Simulation summary

We ran r2SCAN meta-GGA on YCuS₂ (space group P2₁2₁2₁, No. 19) and found that its effective mass of electrons is 0.63 m₀. We ran r²SCAN+rVV10 on RbCu₂TaSe₄ (space group Ama2, No. 40) and found that its enthalpy of formation is -0.85 eV/atom. When ScInN₂ (space group I-42d, No. 122) is calculated with DFT (PBEsol), the lowest optical-branch frequency at the BZ center (negative for an imaginary mode) is 131.8 cm-1, the one-third of the trace of the high-frequency dielectric tensor is 6.778, the lattice thermal conductivity at 300 K, averaged over x, y and z is 32.10 W/m-K, the κL perpendicular to c at 300 K is 31.12 W/m-K, the mean κ_lat of the monoisotopic crystal at T = 300 K is 32.21 W/m-K and the polarization-averaged long-wavelength refractive index is 2.603. We ran r²SCAN+U on Ba4MnO5 (space group Cmcm) and found that its net magnetic moment μ is 0.00 μB per atom. When HfNbN (space group P3m1, No. 156) (lattice fixed to that of HfMoN) is calculated with DFT (PBEsol), the intrinsic resistivity at 300 K is 26.6 μΩ·cm. We ran HSE06 hybrid DFT on Cs₂NaGaBr₆ (space group Fm-3m, No. 225) and found that its calculated direct band gap is 2.66 eV. We ran r²SCAN+rVV10 on Cs3Au2I (space group Cmmm) and found that its volume is 40.5 Å^3/atom. We ran r²SCAN+rVV10 on TiTcRuSb (space group F-43m, No. 216) and found that its net magnetic moment μ is 0.00 μB per atom. When anti-Ruddlesden-Popper Ba₄Bi₂O is calculated with r2SCAN meta-GGA, the density is 6.21 g/cm^3, the formation energy with respect to competing phases is 6 meV atom⁻¹ and the cohesive energy Ec is 3.92 eV/atom. We ran PBE+D3 on a two-dimensional crystal of InGaSSe (space group R3m, No. 160) (3 monolayers) and found that its energy of cleavage is 0.30 J m-2. When Pb₂PdBr₆ (space group P2₁/c, No. 14) is calculated with r²SCAN+rVV10, the enthalpy of formation is -0.81 eV/atom. When chalcopyrite LiGaTe2 (space group I-42d) is calculated with PET-OMAD-S (machine-learned potential), the volume is 29.3 Å^3/atom. We ran r²SCAN+rVV10 on Ca2PbO4 (space group Pbam) and found that its density is 6.11 g/cm^3, its formation energy with respect to competing phases is -46 meV atom⁻¹ and its cohesive energy Ec is 5.13 eV/atom. When titanium dibromide (space group Fm-3m, No. 225) is calculated with revPBE, the calculated bandgap is 0.99 eV. As measured, CaGaGeH (P3m1) has a volume of 17.90 Å³/atom (diffraction). When CaGaGeH (space group P3m1) is calculated with DFT (PBE), the volume is 17.9 Å^3/atom. We ran DFT (PBEsol) on KYTe₂ (space group R-3m, No. 166) and found that its volume is 34.3 Å^3/atom. We ran DFT (PBE) on LuTaO4 (space group P2/c) and found that its smallest interatomic separation is 1.892 angstrom. When the (100) surface of ScF3 (space group Pm-3m) is calculated with r2SCAN meta-GGA, the surface energy γ is 0.67 J m-2. We ran r²SCAN, harmonic on K₃Pd₄Ag₆Au₅ (space group P6/mmm, No. 191) (at: L) and found that its r2SCAN frequency of the lowest optical mode at Γ (negative values denote imaginary frequencies) is 34 cm-1, its highest optical phonon frequency at the Gamma point calculated with r2SCAN without LO/TO splitting is 211 cm-1, its lowest cell-doubling phonon frequency (r2SCAN, negative if imaginary) is -19 cm-1, its frequency of the most unstable phonon mode from r2SCAN (negative, or 0 if all modes are stable) is -19 cm-1, its maximum phonon frequency (r2SCAN) is 214 cm-1 and its ω_min(L) from r2SCAN (negative if imaginary) is -19 cm-1. We ran r2SCAN meta-GGA on HfNb₃BeB₃ (space group Pmm2, No. 25) and found that its net magnetic moment μ is 0.00 μB per atom. When Hg2CdP2 (space group I212121) is calculated with HSE06 hybrid DFT, the volume is 63.8 Å^3/atom. When wurtzite gallium(III) arsenide (space group P6₃mc, No. 186) is calculated with HSE06 hybrid DFT, the net magnetic moment μ is 0.00 μB per atom. When NbSCl₂ (space group C2, No. 5) is calculated with r²SCAN, static, by perturbation theory, the static Kurtz–Perry effective NLO coefficient dKP is 19.76 pm/V and the maximum static SHG coefficient for parallel polarizations is 47.88 pm/V. In experiments on Cs2UO4 (I4/mmm), the density is 6.57 g/cm³ (ceramic, 298 K, theoretical density from X-ray lattice parameters, hot-pressed sample, powder XRD). We ran r²SCAN+rVV10 on cesium monouranate (space group I4/mmm, No. 139) and found that its density is 6.65 g/cm^3, its formation energy with respect to competing phases is -110 meV atom⁻¹ and its cohesive energy Ec is 5.59 eV/atom. As measured, ThSiO4 (tetragonal, I41/amd) has a density of 6.7 g/cm³ (298 K). When ThSiO4 (space group I41/a) is calculated with r2SCAN meta-GGA, the density is 7.45 g/cm^3, the formation energy with respect to competing phases is 44 meV atom⁻¹ and the cohesive energy Ec is 7.24 eV/atom. We ran r2SCAN meta-GGA on CaSnN2 (space group R-3m) and found that its enthalpy of formation is -0.59 eV/atom. We ran optB86b-vdW on InGaN₂ (space group R-3m, No. 166) and found that its effective mass of electrons is 0.29 m₀. When SiO2 (P42/mnm) is measured, the Debye temperature is 1217 K (stishovite, 298 K, from elastic constants, from room-temperature elastic moduli). We ran DFT-LDA on stishovite (silicon dioxide) (space group P4₂/mnm, No. 136) and found that its Debye temperature from elastic constants is 1192 K. When Li5Ni13O18 (space group I41/amd) is calculated with r²SCAN+U, the density is 5.77 g/cm^3, the formation energy with respect to competing phases is 32 meV atom⁻¹ and the DOS at EF is 0.17 per eV per atom. When TlLaO₃ (space group P2₁/m, No. 11) is calculated with HSE06 hybrid DFT, the net magnetic moment μ is 0.00 μB per atom. In experiments on TlMnCl3 (phase not stated), the ordered moment is 4.7 μB (for Mn, 4.2 K, neutron diffraction). We ran r²SCAN+U on cubic perovskite thallium manganese chloride (space group Pm-3m, No. 221) and found that its largest local moment is 4.45 Bohr magnetons, its magnetization is 0.00 T and its E(lowest non-FM order) − E(FM) is -43 meV per magnetic atom. We ran r2SCAN meta-GGA on VCoGe (space group Pnma, No. 62) and found that its density is 7.81 g/cm^3 and its cohesive energy Ec is 4.70 eV/atom.